Simulation summary

Gd2Fe3Si5 (space group P4/mnc) | r²SCAN | E_hull: 9 meV atom⁻¹ | cohesive energy per atom: 5.07 eV atom⁻¹ | total density of states (TDOS) at EF: 0.24 per eV per atom | Sommerfeld parameter γ from the bare DOS at EF: 5.6 mJ/(mol K²) | ρ: 6.95 g/cm³
Y6MgRh2 (space group Immm) | r²SCAN | E_hull: 19 meV atom⁻¹ | cohesive energy per atom: 4.62 eV atom⁻¹ | total density of states (TDOS) at EF: 0.97 per eV per atom | Sommerfeld parameter γ from the bare DOS at EF: 20.52 mJ/(mol K²) | ρ: 5.31 g/cm³
ScNiCuAl (space group P-3m1) | PBEsol+DMFT | γ: 6.052 mJ/(mol K²)
Sc2NiP2 (space group P6_3/mmc) | r²SCAN | E_hull: 19 meV atom⁻¹ | cohesive energy per atom: 5.32 eV atom⁻¹ | total density of states (TDOS) at EF: 0.35 per eV per atom | Sommerfeld parameter γ from the bare DOS at EF: 4.10 mJ/(mol K²) | ρ: 4.29 g/cm³
Sc2AsSe (space group P4/mmm) | r²SCAN | E_hull: 18 meV atom⁻¹ | cohesive energy per atom: 5.11 eV atom⁻¹ | total density of states (TDOS) at EF: 0.38 per eV per atom | Sommerfeld parameter γ from the bare DOS at EF: 3.60 mJ/(mol K²) | ρ: 4.97 g/cm³
Mg2Ir (space group Cmcm) | r²SCAN | E_hull: 20 meV atom⁻¹ | cohesive energy per atom: 3.86 eV atom⁻¹ | total density of states (TDOS) at EF: 0.27 per eV per atom | Sommerfeld parameter γ from the bare DOS at EF: 1.89 mJ/(mol K²) | ρ: 8.30 g/cm³ | formation energy per atom including spin-orbit coupling: -0.327 eV atom⁻¹
WO(PO4) (space group P2_12_12_1) | r2SCAN+U | heat capacity Cv at 50 K: 18.2 J/(mol K) | heat capacity Cv at 100 K: 46.9 J/(mol K) | heat capacity Cv at 200 K: 89.6 J/(mol K) | heat capacity Cv at 298 K: 114.8 J/(mol K) | heat capacity Cv at 600 K: 151.2 J/(mol K) | heat capacity Cv at 1000 K: 165.2 J/(mol K)
ZrCo5Zn7 (space group Imm2) | r²SCAN | E_hull: 21 meV atom⁻¹ | cohesive energy per atom: 3.17 eV atom⁻¹ | total density of states (TDOS) at EF: 0.47 per eV per atom | Sommerfeld parameter γ from the bare DOS at EF: 14.4 mJ/(mol K²) | ρ: 8.07 g/cm³
Sc3WC3 (space group Cmcm) | r²SCAN | E_hull: 52 meV atom⁻¹ | cohesive energy per atom: 6.67 eV atom⁻¹ | total density of states (TDOS) at EF: 0.56 per eV per atom | Sommerfeld parameter γ from the bare DOS at EF: 9.17 mJ/(mol K²) | ρ: 5.97 g/cm³ | formation energy per atom including spin-orbit coupling: -0.533 eV atom⁻¹
melt-quenched amorphous aluminum hafnium tantalum oxide (Hf/(Al+Hf+Ta) = 0.31, Ta/(Al+Hf+Ta) = 0.09) | r2SCAN+rVV10 (remark: a learned potential made the glass) | phonon entropy Sph (T = 300 K): 1.96 k_B per atom | zero-point energy (ZPE): 81.0 meV atom⁻¹
CdIrCl6 (space group C2) | r2SCAN+rVV10 | E_hull: 0.0 meV atom⁻¹ | cohesive energy per atom: 3.05 eV atom⁻¹ | total density of states (TDOS) at EF: 0.56 per eV per atom | Sommerfeld parameter γ from the bare DOS at EF: 10.56 mJ/(mol K²) | ρ: 4.41 g/cm³ | formation energy per atom including spin-orbit coupling: -0.973 eV atom⁻¹
FeNiAs (space group P-62m) | PBEsol+DMFT (remark: not the ground state) | γ: 43.38 mJ/(mol K²)
Ni3Sn-type Ni3In, +4.5% biaxial strain in the (11-20) plane, other dimensions held | PBEsol+DMFT | γ: 30.144 mJ/(mol K²); vs observed: Ni3In (P63/mmc): Sommerfeld coefficient 51.6 mJ/(mol K²) (with the phonons' share taken from Ni₃Sn, at a low temperature, from the heat capacity, on a sintered polycrystal)
Rb2Te2 (space group P-62m) | r2SCAN+rVV10 | heat capacity Cv at 50 K: 70.8 J/(mol K) | heat capacity Cv at 100 K: 90.0 J/(mol K) | heat capacity Cv at 200 K: 97.2 J/(mol K) | heat capacity Cv at 298 K: 98.4 J/(mol K) | heat capacity Cv at 600 K: 99.6 J/(mol K) | heat capacity Cv at 1000 K: 99.6 J/(mol K)
Pb2MgWO6 (space group Pnma) | r²SCAN | heat capacity Cv at 50 K: 55 J/(mol K) | heat capacity Cv at 100 K: 104 J/(mol K) | heat capacity Cv at 200 K: 169 J/(mol K) | heat capacity Cv at 298 K: 201 J/(mol K) | heat capacity Cv at 600 K: 234 J/(mol K) | heat capacity Cv at 1000 K: 244 J/(mol K)
ScAgS2 (space group P-42_1m) | PET-OMAD-S (machine-learned potential) | min. optical phonon freq. at Γ (imag. as negative): 50.42 1/cm | mean coefficient of linear thermal expansion at T = 300 K: 13.80 ppm/°C | linear thermal expansion coefficient perpendicular to the c axis at 300 K: 25.20 ppm/°C | linear expansion coefficient α∥c at 300 K: -8.996 ppm/°C | mode-averaged Grüneisen parameter at T = 300 K: 1.516 | heat capacity at constant pressure (300 K): 93.92 J/(mol K)
Zn24Ga24PO24N23 (space group Cm) | a learned potential, harmonic, at constant volume, without any electrons' part, on a structure that the potential relaxed and DFT didn't | lattice specific heat Cv at 298 K (harmonic phonons, ML potential): 1795 J/(mol K)
Tl2FeIrO6 (space group R-3) | r2SCAN+U | E_hull: 120 meV atom⁻¹ | total density of states (TDOS) at EF: 0.18 per eV per atom | Sommerfeld parameter γ from the bare DOS at EF: 4.2 mJ/(mol K²) | ρ: 10.62 g/cm³ | formation energy per atom including spin-orbit coupling: -1.021 eV atom⁻¹
FeRuPtAl (space group F-43m) | r²SCAN | E_hull: 6 meV atom⁻¹ | cohesive energy per atom: 5.65 eV atom⁻¹ | total density of states (TDOS) at EF: 0.35 per eV per atom | Sommerfeld parameter γ from the bare DOS at EF: 3.32 mJ/(mol K²) | ρ: 11.51 g/cm³ | formation energy per atom including spin-orbit coupling: -0.584 eV atom⁻¹
Cu4NiSi2S7 (space group C2), at 1.5 GPa | PBEsol+DMFT | γ: 34.99 mJ/(mol K²)
Pt4NiAl2Co3 (space group Amm2) | PBEsol+DMFT | γ: 168.8 mJ/(mol K²)
ScTi2In3 (space group Cmmm), on the lattice of ScZr2In3 | PBEsol+DMFT | γ: 32.334 mJ/(mol K²)
Ir4Co (space group R-3m) | PBEsol+DMFT | γ: 25.185 mJ/(mol K²)
beta-Zr2N2S | r2SCAN, harmonic, at constant volume | r²SCAN-calculated harmonic lattice heat capacity Cv at 298 K: 96.5 J/(mol K)